{"formula": "Gd3Bi5O12", "sg": "I-43m, no. 217", "xc": "r2SCAN shifted to the HSE06 gap", "optical absorption edge at 10 μm⁻¹ (direct transitions only) [eV]": 4.02, "α at 589 nm (direct transitions only) [per μm]": 0.00, "photovoltaic efficiency limit of a 0.5 μm film from direct optical transitions [%]": 0.1}
{"formula": "MgTiN2", "sg": "Pnma, no. 62", "xc": "HSE06 + spin-orbit coupling", "Seebeck coefficient at zero doping and 900 K with 1/τ(E) ∝ DOS(E) [μV/K]": 716}
{"formula": "Na2MoReO6", "sg": "P21/c", "xc": "HSE06", "calculated direct band gap [eV]": 0.64}
{"formula": "K3CeTb2S6", "sg": "C2/m, no. 12", "xc": "r2SCAN+rVV10 shifted to the HSE06 gap", "remark": "4f levels left out", "optical absorption edge at 1 μm⁻¹ (direct transitions only) [eV]": 3.12, "calculated excess of the optical onset over the energy gap [eV]": 0.20, "optical absorption edge at 10 μm⁻¹ (direct transitions only) [eV]": 5.45, "α at 589 nm (direct transitions only) [per μm]": 0.00, "photovoltaic efficiency limit of a 0.5 μm film from direct optical transitions [%]": 2.9}
{"formula": "InScO2", "sg": "R-3m, no. 166", "xc": "PBEsol", "C13 [GPa]": 97.02, "C33 [GPa]": 282.6, "C44 [GPa]": 34.44, "ν_H": 0.337, "longitudinal wave speed c_L in a polycrystal [km s⁻¹]": 5.883, "isotropic aggregate V_S [km s⁻¹]": 2.916}
{"formula": "Zn2CoF6", "sg": "C2/c, no. 15", "xc": "r2SCAN+U", "net magnetic moment μ [μ_B/atom]": 0.0}
{"formula": "Rh2Ir2Pt", "sg": "P-3m1", "xc": "r2SCAN", "DOS(E_F) (with SOC) [per eV per atom]": 1.49, "E_coh with spin-orbit coupling [eV/atom]": 5.68}
{"formula": "Y2MnSi", "sg": "Amm2, no. 38", "xc": "r2SCAN", "μ_0M [T]": 0.40, "spin polarisation P(E_F) [%]": -38}
{"formula": "Y3IrSn", "sg": "Cmcm, no. 63", "xc": "r2SCAN", "L*": 76, "a* (CIELAB colour)": -2, "CIE 1976 b* coordinate": 7, "chroma in the CIE L*a*b* colour space": 7}
{"formula": "beta-Bi2O3", "case": "electrons in the conduction band", "xc": "r2SCAN + spin-orbit coupling", "600 K Seebeck coefficient when doped to 1e+18 carriers per cubic centimeter [μV/K]": -459, "600 K Seebeck coefficient when doped to 1e+19 carriers per cubic centimeter [μV/K]": -265, "600 K Seebeck coefficient when doped to 1e+20 carriers per cubic centimeter [μV/K]": -101}
{"formula": "carobbiite (KF)", "xc": "HSE06", "calculated direct band gap [eV]": 8.26, "experiment": "band gap 10.7 eV (rocksalt)"}
{"formula": "Fe3AlF12", "sg": "C2, no. 5", "xc": "r2SCAN+U", "K_0 [GPa]": 63}
{"formula": "Ba2ZnO3", "sg": "Pnma, no. 62", "xc": "MACE-MPA-0+D3(BJ) (machine-learned potential)", "atomic volume [A^3/atom]": 17, "experiment": "Ba2ZnO3 (C2/c): volume 17.36 Å³/atom (diffraction)"}
{"formula": "Sc3Ir2Hg3", "sg": "P-62m, no. 189", "xc": "PBEsol", "atomic volume [A^3/atom]": 19}
{"formula": "Mn3Cr5Co4Ge4", "sg": "P-43m, no. 215", "xc": "PBEsol+DMFT", "largest paramagnetic-state d-shell local moment at long times [Bohr magnetons]": 2.572, "max. d-shell μ_inst [Bohr magnetons]": 2.956}
{"formula": "RbBr2", "sg": "C2/m, no. 12", "xc": "B1WC", "calculated band gap [eV]": 2.9}
{"formula": "Ta7S12", "sg": "C2/m, no. 12", "case": "(001)-oriented surface", "xc": "r2SCAN+rVV10", "surface formation energy [J/m²]": 0.2}
{"formula": "C13H21NO3", "sg": "P2_1, no. 4", "xc": "r2SCAN+rVV10", "K_0 [GPa]": 11}
{"formula": "Hf3NbS8", "sg": "R-3m, no. 166", "xc": "HSE06", "calculated band gap [eV]": 0.0}
{"formula": "Y7Ge3N2", "sg": "Cmmm, no. 65", "xc": "r2SCAN", "average Bader volume per Y atom [Å3]": 16.8, "average Bader volume per Ge atom [Å3]": 37.2, "average Bader volume per N atom [Å3]": 14.6}
{"formula": "SbSiSe3", "sg": "R-3, no. 148", "case": "electrons in the conduction band", "xc": "r2SCAN + spin-orbit coupling", "remark": "The undoped crystal's own electrons and holes change the coefficient by 10 μV/K or more up to 10¹⁸ per cm³ at 900 K, and the second set's often at heavier doping and lower temperature too. Those values hang on the gap, and on giving electrons and holes the same relaxation time. r2SCAN usually makes a gap too narrow. HSE06 gives these bands a gap of 0.89 eV", "peak thermoelectric power factor per relaxation time at 300 K [×10¹⁰ W/(m K² s)]": 16, "peak thermoelectric power factor per relaxation time at 600 K [×10¹⁰ W/(m K² s)]": 34, "peak thermoelectric power factor per relaxation time at 900 K [×10¹⁰ W/(m K² s)]": 43}
{"formula": "Li4Ta7TeO22", "sg": "R-3, no. 148", "xc": "r2SCANh", "calculated direct band gap [eV]": 2.93, "calculated band gap including spin-orbit coupling [eV]": 2.64, "density ρ [g/cm3]": 7.21, "formation energy ΔE_cp relative to the most competing phases [meV atom⁻¹]": 45}
{"formula": "AgMn2InTe4", "sg": "I-42m", "case": "-0.75% biaxial strain in the (001) plane", "xc": "HSE06", "lattice parameter along the a axis [angstrom]": 6.420, "unit cell dimension c [angstrom]": 12.85, "density ρ [g/cm3]": 5.287, "mean distance to the closest neighbouring atom [angstrom]": 2.769, "distance from indium to the closest atom in its first coordination shell [angstrom]": 2.802, "longest In–X distance (X = first-shell neighbor) [angstrom]": 2.802}
{"formula": "ZnLaYAl", "sg": "F-43m, no. 216", "xc": "PBEsol", "frequency of the lowest Γ-point optical mode (negative values denote imaginary frequencies) [cm^-1]": 106.4}
{"formula": "BaSr2Sc2O6", "sg": "I4/mmm, no. 139", "case": "electrons in the conduction band", "xc": "r2SCAN + spin-orbit coupling", "300 K Seebeck coefficient when doped to 1e+18 carriers per cubic centimeter [μV/K]": -543, "300 K Seebeck coefficient when doped to 1e+19 carriers per cubic centimeter [μV/K]": -345, "300 K Seebeck coefficient when doped to 1e+20 carriers per cubic centimeter [μV/K]": -149, "300 K Seebeck coefficient when doped to 1e+21 carriers per cubic centimeter [μV/K]": -21}
{"formula": "TaWO4", "sg": "Pmn2_1, no. 31", "case": "(100)-oriented surface, 8.3 Å film", "xc": "PBEsol", "remark": "doubtful: this method may have relaxed the cell to another structure than the given one", "near-Fermi-level density of states (DOS, window half-width ≈ 0.2 eV) [states/eV per atom]": 0.423}
{"formula": "Ba2Cu2CoO2S2", "sg": "I4/mmm, no. 139", "case": "(001)-oriented surface, outermost layer a half-occupied layer of Cu, subsurface S", "xc": "r2SCAN", "surface formation energy [J/m²]": 0.8}
{"formula": "Ti3ZnIn", "sg": "C2/m, no. 12", "xc": "r2SCAN", "size of the In NMR quadrupolar coupling C_Q [MHz]": 142, "highest zero-field quadrupole resonance frequency of the In nuclei [MHz]": 23.6}
{"formula": "BeAg2SnSe4", "sg": "I-4, no. 82", "xc": "PBEsol", "remark": "without LO-TO splitting", "highest phonon wavenumber at q = 0 (without LO–TO splitting) [cm^-1]": 471}
{"formula": "Na2ZrSb2Se6", "sg": "C2/m", "xc": "r2SCAN+rVV10 shifted to the HSE06 gap", "RI (λ = 589 nm, ⊥ ab plane)": 3.06, "refractive index along the b axis at 589 nm": 4.81, "real part of the refractive index for E ∥ a at 589 nm": 5.08}
{"formula": "RbSmS2", "sg": "R-3m", "xc": "r2SCAN+rVV10", "rms atomic displacement of rubidium per Cartesian direction at 298 K [angstrom]": 0.123, "rms atomic displacement of samarium per Cartesian direction at 298 K [angstrom]": 0.088, "rms atomic displacement of sulfur per Cartesian direction at 298 K [angstrom]": 0.094}
{"formula": "film of FePd(001) on orthorhombic BaTiO3(010)", "xc": "r2SCAN+rVV10", "remark": "this method failed a lab check: work of separation", "work of separation W_sep [J/m²]": 1.72}